Computed values

Task: estimate the HISS result for GeSi$_{2}$C$_{3}$ [P3m1, No. 156].
Answer: computed smallest direct gap 4.626 eV

Task: estimate the HSE06 with spin–orbit coupling result for holes in Zn2SiO5 [Imm2] (remark: The holes are so heavy that they may hop rather than move in bands, which the calculation assumes).
Answer: Seebeck coefficient at 900 K (doping 1e+18 per cm³) 794 μV/K, Seebeck coefficient at 900 K (doping 1e+19 per cm³) 596 μV/K, Seebeck coefficient at 900 K (doping 1e+20 per cm³) 396 μV/K and Seebeck coefficient at 900 K (doping 1e+21 per cm³) 190 μV/K

Q: What does r²SCAN+rVV10 give for Pm-3m KMgF3(100) on Cm InGa3N4(010) [wurtzite (11-20)]?
A: The work of separation is 1.35 J/m², the shortest distance across is 2.08 Å and the interface dipole is -0.391 eV.

Task: estimate the DFT-r2SCAN result for MgPd$_{4}$ [I4/m, No. 87].
Answer: interband ε2 (0.5 eV) 71, interband ε2 (0.75 eV) 57, interband ε2 (1 eV) 59, interband ε2 (1.25 eV) 44, interband ε2 (1.5 eV) 30 and interband ε2 (2 eV) 20

Q: What does DFT-r2SCAN give for Sr$_{2}$Cu(PO$_{4}$)$_{2}$ [C2/m, No. 12] (for T = 600 K)?
A: The lattice thermal conductivity is 1.7 W/(m K), the isotopically pure lattice thermal conductivity is 1.7 W/(m K), the lattice thermal conductivity in 100 nm grains is 1.5 W/(m K), the lattice thermal diffusivity is 0.66 mm²/s, the isochoric heat capacity is 2.57 MJ/(m³ K) and the heat capacity weighted anharmonic linewidth percent of frequency is 5.5.

Task: estimate the DFT-r2SCAN result for Co$_{3}$NiN [Pm$\bar{3}$m, No. 221].
Answer: computed band gap 0.00 eV

Q: What does DFT-r2SCAN give for Li$_{2}$Ta$_{3}$N$_{5}$ [C2/m, No. 12]?
A: The nearest neighbours (Ta–N) is 2.06 Å and the nearest neighbours (Li–N) is 2.09 Å.

Task: estimate the DFT-r2SCAN result for La$_{2}$PdAu$_{3}$ [Pmm2, No. 25].
Answer: interband ε2 (3 eV) 9.7 and interband ε2 (5 eV) 7.1

Task: estimate the DFT-PBEsol result for ScV$_{2}$ [I4/mmm, No. 139].
Answer: bulk modulus 115 GPa

Task: estimate the r²SCAN+rVV10 result for Y2Sc4Se9 [P-3c1].
Answer: hole mass (in the ab plane) 0.80 m_e and hole mass (along c) 0.33 m_e

Task: estimate the DFT-r2SCAN result for Ag2PbP2O7 [P-1].
Answer: shear modulus 11.5 GPa, Young's modulus 31.1 GPa, Poisson ratio 0.36, density 5.93 g/cm³, hydrostatic bulk modulus 28.8 GPa and universal anisotropy index 5.9

Task: estimate the DFT-r2SCAN result for NdNiSb [F$\bar{4}$3m, No. 216].
Answer: density 7.90 g/cm³ and energy above competing phases 27 meV/atom

Task: estimate the r²SCAN+rVV10 with HSE06 band edges result for the Cu$_{2}$ZnSiS$_{4}$(010)/CdCN$_{2}$(11$\bar{2}$0) heterojunction.
Answer: valence offset (film less substrate) 0.701 eV and conduction offset (film less substrate) -0.196 eV

Task: estimate the DFT-r2SCAN result for Zr2RhCu [P21/m].
Answer: permittivity at 633 nm (ε1) -1.8 and permittivity at 633 nm (ε2) 20

Q: What does DFT-r2SCAN give for Y$_{2}$Mg$_{2}$O$_{5}$ [P$\bar{3}$m1, No. 164]?
A: The volume is 12.6 Å³ per atom.

Task: estimate the DFT-PBEsol result for neutral interstitial Y in YCu$_{6}$O$_{8}$Cl [Fm$\bar{3}$m, No. 225] (32-atom simulation cell, with respect to the elemental phases).
Answer: formation energy -4.98 eV

Q: What does DFT-r2SCAN give for eta-carbide Mo$_{6}$Co$_{6}$C (remark: metallic, and in good metals electrons carry most of the heat)?
A: The bulk over shear modulus is 2.67, the longitudinal sound speed is 6.38 km/s, the transverse sound speed is 3.19 km/s, the mean sound speed is 3.58 km/s, the Debye temperature is 460 K and the minimum lattice thermal conductivity is 1.3 W/(m K).
When it is measured, the Debye temperature is 481 K (calorimetric, T^3 term of low-temperature specific heat).

Q: What does DFT-r2SCAN give for ScCoCuAl [F-43m]?
A: The electrons per atom (filled shells, Al 3p) is 2.8 and the band centre from the Fermi level (filled shells, Al 3p) is -3.05 eV.

Task: estimate the DFT-r2SCAN result for BiSiF$_{7}$ [P2$_{1}$, No. 4].
Answer: refractive indices for light polarised (at θ = 51° from z and φ = 180° from x) 1.549, refractive indices for light polarised (along b) 1.551 and refractive indices for light polarised (at θ = 39° from z and φ = 0° from x) 1.565

Q: What does DFT-r2SCAN give for Mg4Rh2PdAg [R-3m]?
A: The field gradient Vzz (Rh) is 0.11 ×10²¹ V/m², the field gradient's asymmetry (Rh) is 0.00, the field gradient Vzz (Pd) is -0.26 ×10²¹ V/m², the field gradient's asymmetry (Pd) is 0.00, the quadrupole coupling size (Pd) is 4.10 MHz and the highest NQR line (Pd) is 1.23 MHz.

Q: What does DFT-r2SCAN give for Sr$_{5}$Au$_{2}$ [C2/c, No. 15]?
A: The computed band gap with spin-orbit coupling is 0.00 eV.

Q: What does AM05 give for BaSrMg [F$\bar{4}$3m, No. 216]?
A: The volume is 50.5 Å³ per atom.

Task: estimate the DFT-r2SCAN result for InMn$_{2}$Rh$_{3}$ [P4/mmm, No. 123].
Answer: volume 14.8 Å³ per atom

Q: What does DFT-r2SCAN give for Ge(110) covered by RhSn?
A: The interface energy is 0.67 J/m².

Task: estimate the DFT-r2SCAN result for NaGaTeO$_{5}$ [C2/c, No. 15].
Answer: volume 12.4 Å³ per atom

Q: What does r²SCAN+rVV10 give for amorphous (Ta$_{2}$O$_{5}$)$_{0.471}$(BaO)$_{0.529}$ (remark: a learned potential made the glass; this method failed its lab check; its conductivities tend to be low)?
A: The Allen-Feldman thermal conductivity at 300 K is 0.507 W/(m K) and the thermal diffusivity at 300 K is 0.254 mm²/s.

Q: What does r²SCAN+rVV10 give for La$_{4}$Sb$_{2}$AsS [P2/m, No. 10]?
A: The shear modulus is 38.4 GPa, the Young's modulus is 96.6 GPa, the Poisson ratio is 0.26, the density is 6.07 g/cm³, the hydrostatic bulk modulus is 66.5 GPa and the universal anisotropy index is 1.3.

Task: estimate the r²SCAN+rVV10 result for Na3CrCl6 [P-31c] (remark: doubtful: it includes the strain energy of another functional's geometry).
Answer: formation energy -1.91 eV per atom
When it is measured, the formation enthalpy is -415.7 kcal/mol.

Q: What does DFT-r2SCAN give for the (11-21) surface of ZrCoGa [P-62m]?
A: The adsorption energy of whole NH3 in r2SCAN is -1.14 eV.

Task: estimate the DFT-r2SCAN result for a Na interstitial in amorphous Ge$_{33.33}$O$_{66.67}$ (at.%) (site-to-site average) (remark: the same calculation in HSE06 failed its lab check; a learned potential made the glass; only 1 of 6 sites gave a value).
Answer: transition level above valence band (+1/0) 3.94 eV

Q: What does DFT-r2SCAN give for BaAgCuS$_{2}$ [Cmme, No. 67]?
A: The energy above hull is 37 meV/atom, the cohesive energy is 4.01 eV/atom and the density is 5.62 g/cm³.

Q: What does DFT-r2SCAN give for Sc$_{5}$MgRh$_{4}$ [P4/mmm, No. 123] (remark: metallic, and in good metals electrons carry most of the heat)?
A: The bulk over shear modulus is 2.14, the longitudinal sound speed is 5.22 km/s, the transverse sound speed is 2.80 km/s, the mean sound speed is 3.13 km/s, the Debye temperature is 356 K and the minimum lattice thermal conductivity is 0.88 W/(m K).